{"formula": "Sc4RuZnGa2", "sg": "R-3m", "xc": "r²SCAN", "electric field gradient (EFG) Vzz at ruthenium nuclei [×10²¹ V/m²]": 1.71, "(Vxx − Vyy)/Vzz at the Ru site": 0.00, "unsigned quadrupole coupling constant (QCC) of Ru [MHz]": 19.0, "highest Ru NQR frequency [MHz]": 5.70, "electric field gradient (EFG) Vzz at zinc nuclei [×10²¹ V/m²]": -1.60, "(Vxx − Vyy)/Vzz at the Zn site": 0.00}
{"formula": "PtCo₂Hf₅", "sg": "Fmmm", "case": "Pd_Pt defect, on 1 of 4 sublattice sites", "xc": "GGA-PBEsol", "electronic DOS in a window of about ±0.4 eV centered on the Fermi energy [states/eV per atom]": 1.059}
{"formula": "Sc₃YO₆", "sg": "P2₁/m", "xc": "r²SCAN", "rate of change of the top mode's frequency with pressure [cm-1/GPa]": 4.6, "Grüneisen constant of the highest-frequency vibration": 1.24, "lowest mode gamma of vibrations at 50 cm-1 or higher": 0.74, "B [GPa]": 181}
{"formula": "rhombohedral Ga₃PO₇(112̄0) covered by fcc Pt(100)", "xc": "r2SCAN+rVV10", "shortest interatomic distance across the interface [Å]": 2.01, "interface dipole (ID) [eV]": 0.260}
{"formula": "L12 Cu₃Pd", "case": "[001] axis strained uniaxially by +1%", "xc": "PET-OMAD-S (machine-learned potential)", "volume per atom [Å^3/atom]": 12.2, "experimental value": "unstrained Cu3Pd (Pm-3m): volume = 12.56 Å³/atom (diffraction)"}
{"formula": "ScCuSb₂S₅", "sg": "Cmc2₁", "case": "Cu_Sc defect, at the defect's most favorable μ limit", "xc": "r2SCAN+rVV10 with HSE06 band edges", "E_form (EF at midgap) [eV]": 1.02}
{"formula": "ordered Hg₀.₅Cd₀.₅Te", "sg": "Cm", "case": "Vac_Cd defect, 2a (0.75, 0, 0.25)", "xc": "HSE06", "remark": "further charges may be stable", "(0/2-) transition level above the valence band [eV]": 0.34, "(0/2-) transition level below the conduction band [eV]": 0.39}
{"formula": "WNa₆P₄", "sg": "P6₃mc", "xc": "r²SCAN", "remark": "signs depend on the cell's orientation", "r33 (ionic) [pm/V]": -0.13, "r13 (ionic) [pm/V]": -0.93, "r51 (ionic) [pm/V]": 0.00}